compound, space group, experiment, method, remark, formation energy [eV per atom]
HfTi5C6, "C2/m, no. 12", -, DFT (r2SCAN), -, -1.0
Tl3Ce3TiS8, R-3m, -, r²SCAN+rVV10, -, -1.6
YAg2Si2, I4/mmm, -, DFT (r2SCAN), -, -0.4
K4Br2IClF4, Amm2, -, r²SCAN+SOC, -, -2.0
Tl4NpO5, "I4/m, no. 87", -, r²SCAN+rVV10, -, -1.7
WAl3, "I4/mmm, no. 139", -, DFT (PBEsol), -, -0.1
MoNi2, "P6/mmm, no. 191", -, DFT (LDA), -, -0.1
RuAgZnSn, "F-43m, no. 216", -, DFT (PBEsol), -, 0.1
MgHf2C, "R3m, no. 160", -, DFT (r2SCAN), -, -0.6
hexagonal Gd2O2S, P-3m1, "formation enthalpy = -1744 kJ/mol (powder, average of compiled experimental values)", DFT (r2SCAN), -, -3.4
BaIn2As2O7, "R32, no. 155", -, DFT (r2SCAN), -, -1.8
Mn7SiO12, "I41/acd, no. 142", "formation enthalpy = -4261 kJ/mol (braunite, powder, 298.15 K, phase equilibrium with third-law analysis)", MS2, -, -2.0
InGa2AlP4, P-42m, -, DFT (r2SCAN), -, -0.5
Sc4FeCo, I422, -, PET-OMat-S (machine-learned potential), -, -0.2
Sb2AsTe, "C2/m, no. 12", -, DFT (PBEsol), -, 0.0
Rb2BaHgF8, P2/m, -, DFT (r2SCAN), -, -2.5
ScPt2Sn, "P63/mmc, no. 194", -, TM, -, -0.9
Li3FeV(PO4)2(OH)2, P1, -, r²SCAN+U, -, -2.3
LuBiO3, "R3c, no. 161", -, DFT (r2SCAN), -, -2.5
CdSnAs2, "P-4m2, no. 115", CdSnAs2 (I-42d): formation enthalpy = -0.157 eV/atom, DFT (LDA), doubtful: it includes the strain energy of another functional's geometry, -0.1
W8SiC3, "R-3m, no. 166", -, r²SCAN+rVV10, -, 0.3
Ca2RhP, "Amm2, no. 38", -, DFT (r2SCAN), -, -0.9
Y4HfN4, "I4/m, no. 87", -, DFT (r2SCAN), -, -1.7
K2TlGdI6, P21/c, -, DFT (r2SCAN), -, -1.5
NaZnP, "P63/mmc, no. 194", -, SCAN, -, -0.5
Li2CeThTe4, "P2/m, no. 10", -, r²SCAN+rVV10, -, -1.4
IrPtP3S, "P21, no. 4", -, DFT (r2SCAN), -, -0.8
Nb5MoCu4, P4/mmm, -, SevenNet-l3i5 (machine-learned potential), -, 0.1
NiRhGe2, "P21/m, no. 11", -, DFT (r2SCAN), -, -0.4
CrNi5, Cmmm, -, hybrid DFT (HSE06), doubtful, 0.0
PdAgGa4, Fddd, -, DFT (r2SCAN), -, -0.2
Mg2Y, "I4/mmm, no. 139", Mg2Y (P63/mmc): formation enthalpy = -36.01 kJ/mol (calorimetry), OFR2, -, -0.1